rock-salt lithium iodide | HSE06 | electronic permittivity 3.87 [experiment: electronic permittivity = 3.8 (tabulated)]
Ca3Ta2O8 (I41/a) | r²SCAN (remark: without LO-TO splitting) | highest zone-center phonon frequency 840 cm⁻¹
Cs2CdI2Cl2 (I4/mmm) | r2SCAN shifted to the HSE06 gap + spin-orbit coupling | refractive index at 589 nm (across c) 1.86 | refractive index at 589 nm (along c) 1.97
Ba2Cu3RhF12 (R-3m, rhombohedral) | r²SCAN | nearest neighbours (Cu–F) 1.92 Å | nearest neighbours (Rh–F) 1.97 Å | nearest neighbours (Ba–F) 2.74 Å
Cu2GeO3 (C2/m) | HSE06 | volume 12.4 Å³ per atom
Sc2Hf3BN4 (C2/m, monoclinic), (301) face | the study of adsorption in HSE06 (starting from r2SCAN's structures) | adsorption energy of H by HSE06 -0.692 eV
Rh3CoRu4 (P2/m, monoclinic) | SevenNet-0 (machine-learned potential) | formation energy 0.07 eV per atom
CuAlSeS (Cc), (110) surface, ending in Cu over Se, from the bulk band edges | r²SCAN | surface ionization energy 5.25 eV
ZnSnSe3 (R-3, rhombohedral) | GGA-PBEsol | shear modulus (Hill average) 14.18 GPa | Young's modulus (Hill average) 37.07 GPa | elastic constant C11 107.5 GPa | elastic constant C12 41.94 GPa | elastic constant C13 13.78 GPa
ε-indium monoselenide (P-6m2, hexagonal) | r2SCAN + spin-orbit coupling (remark: The undoped crystal's own electrons and holes change the coefficient by 10 μV/K or more up to 10¹⁸ per cm³ at 900 K, and the second set's often at heavier doping and lower temperature too. Those values hang on the gap, and on giving electrons and holes the same relaxation time. r2SCAN usually makes a gap too narrow. HSE06 gives these bands a gap of 1.13 eV) | undoped Seebeck coefficient (600 K) -294 μV/K | undoped Seebeck coefficient (900 K) -214 μV/K
KSr4 (R-3m, rhombohedral) | GGA-PBEsol | formation energy 0.08 eV per atom
ScZr2Te4 (C2/m, monoclinic) | r2SCAN+rVV10 | reflectance (450 nm) 33 % | reflectance (550 nm) 34 % | reflectance (633 nm) 31 % | reflectance (650 nm) 30 %
Hf3NiPd3As4 (Pm, monoclinic) | r²SCAN (remark: metallic, and in good metals electrons carry most of the heat) | bulk over shear modulus 2.40 | longitudinal sound speed 4.55 km/s | transverse sound speed 2.35 km/s | mean sound speed 2.64 km/s | Debye temperature 302 K | minimum lattice thermal conductivity 0.76 W/(m K)
Mg2Ag2Zn3 (C2/m, monoclinic) | r²SCAN (remark: metallic, and in good metals electrons carry most of the heat) | bulk over shear modulus 2.95 | longitudinal sound speed 4.02 km/s | transverse sound speed 1.94 km/s | mean sound speed 2.18 km/s | Debye temperature 251 K | minimum lattice thermal conductivity 0.66 W/(m K)
Ba3Zn4Sn2 (C2/m) | r²SCAN | field gradient Vzz (Sn) -5.31 ×10²¹ V/m² | field gradient's asymmetry (Sn) 0.64
BaHf4(PO4)6 (R-3) | r²SCAN | rms displacement along one axis at 0 K (Ba) 0.050 Å | rms displacement along one axis at 0 K (Hf) 0.029 Å | rms displacement along one axis at 0 K (P) 0.039 Å | rms displacement along one axis at 0 K (O) 0.061 Å